Cu3PSe4 in I-42m by PBE0 => cell volume per atom 21 Å3/atom [measured: Cu3PSe4 (Pmn21): volume = 20.39 Å³/atom (diffraction)]